According to r2SCAN with HSE06 band edges, the TiAl/InGaP₂(110) contact (remark: this method failed a lab check: a barrier's change between two contacts on one III–V crystal; this method failed a lab check: a barrier's change between two nitrides or other such compounds on Si or Ge) has an electron barrier of 0.50 eV and a hole barrier of 1.24 eV. According to r2SCAN+rVV10 with HSE06 band edges, the F_O defect in C₇H₇LiO₄ (space group P2₁/c, #14) (Wyckoff 4e, x = 0.07, y = 0.14, z = 0.79, equilibrated with the competing phases the compound would decompose into) has a formation energy with Fermi level at valence band top (charge 0) of 3.02 eV and a formation energy with Fermi level at valence band top (charge -1) of 4.98 eV. According to PBEsol, Li₄OI₂ (space group I4/mmm, #139) (in the unit cell of Li₄OBr₂) has a lowest optical phonon at the zone centre (negative if imaginary) of 87.27 cm⁻¹, a mean electronic relative permittivity of 4.867, a long-wavelength refractive index (mean over directions) of 2.206 and a birefringence (extraordinary less ordinary index) of -0.008. At the HSE06 level, the MgCdSi₂P₄(101) surface (space group I-4, #82) (terminated by a half-occupied layer of P over Cd, from the bulk band edges) shows a surface ionization energy of 5.51 eV. Experiment gives Mn3AlC (Pm-3m) an ordered moment of 1.25 μB (perovskite type, for Mn) and a net moment of 0.72 μB/atom (extrapolated to 0 K, from the saturation magnetisation, on an induction-melted alloy). At the PBEsol level, manganese aluminum carbide (Mn₃AlC) (space group Pm-3m, #221) shows a largest atomic moment of 1.09 μB, a magnetisation of 0.81 T, a size of the spin polarisation at Fermi level of 37 % and a lead of parallel spins over the best other order of 23 meV per magnetic atom. At the r2SCAN level, calcium ruthenium phosphide (Ca₂Ru₁₂P₇) (space group P-6, #174) shows an interband ε2 (0.5 eV) of 67, an interband ε2 (0.75 eV) of 46, an interband ε2 (1 eV) of 30, an interband ε2 (1.25 eV) of 30, an interband ε2 (1.5 eV) of 30 and an interband ε2 (2 eV) of 24. According to r2SCAN shifted to the HSE06 gap, neodymium cobalt hydride (NdCoH₆) (space group R-3m, #166) has a refractive index at long wavelengths of 2.43, an electronic permittivity of 5.90, a refractive index at 589 nm of 2.55, a birefringence at long wavelengths of 0.050, a birefringence at 589 nm of 0.065 and a Abbe number of 15. At the r2SCAN+rVV10 with HSE06 band edges level, the Ce_Hg defect in magnesium mercury sulfide (MgHg₃S₄) (space group P-43m, #215) (growth conditions most conducive to defect formation) (remark: further charges may be stable) shows a formation energy with Fermi level at valence band top (charge +2) of -0.06 eV and a formation energy with Fermi level at valence band top (charge +1) of 0.21 eV. At the r2SCAN level, Sr2(CN2)BrCl (space group Cm) shows an electron mass (along b) of 0.39 m_e, an electron mass (at 2° from [101]) of 0.47 m_e and an electron mass (at 18° from [10−1]) of 0.60 m_e. At the r2SCAN level, ScCo₂Ni₄ intermetallic (space group I4/mmm, #139) shows a formation energy of -0.16 eV per atom. At the PBEsol+DMFT level, FePd₄Ni₄ intermetallic (space group I4/mmm, #139) shows a largest lasting moment of a d shell in the paramagnet of 2.917 μB and a largest instantaneous moment of a d shell of 3.037 μB. At the r2SCAN level, potassium silver uranium sulfide (K₂Ag₂US₄) (space group C2/m, #12) shows an energy above hull of 0.0 meV/atom, a cohesive energy of 3.99 eV/atom, a density of 5.02 g/cm³ and a formation energy with spin-orbit coupling of -1.241 eV/atom. At the PBEsol+D3 level, cesium sodium antimonide (CsNa₂Sb) (space group Fm-3m, #225) shows a volume of 31.1 Å³ per atom. At the r2SCAN with HSE06 band edges level, the Bi_Sc defect in bismuth scandium oxide (Bi₃ScO₆) (space group R-3, #148) (crystallographic site 3a located at 0, 0, 0) (remark: further charges may be stable) shows a transition level above valence band (+2/0) of 1.25 eV and a transition level below conduction band (+2/0) of 2.21 eV. According to HSE06, O vacancy in MgAl2TiO6 (space group R3) (site 9b at 0.06 0.7 0.28) (remark: further charges may be stable) has a transition level above valence band (+2/+1) of 3.46 eV, a transition level below conduction band (+2/+1) of 1.78 eV, a transition level above valence band (+1/0) of 3.99 eV and a transition level below conduction band (+1/0) of 1.25 eV. At the HSE06 level, MgBeZn4S6 (space group Cm) shows a lattice constant a of 6.566 Å, a lattice constant b of 11.37 Å, a lattice constant c of 6.209 Å, a density of 3.490 g/cm³, a mean distance to the nearest neighbour of 2.254 Å and a β of the conventional cell of 90.03 °.